Values from experiment

LaF3 (P-3c1, for ¹³⁹La, by nuclear magnetic resonance, on a powder, for La) by measurement -> quadrupole coupling 15.9 MHz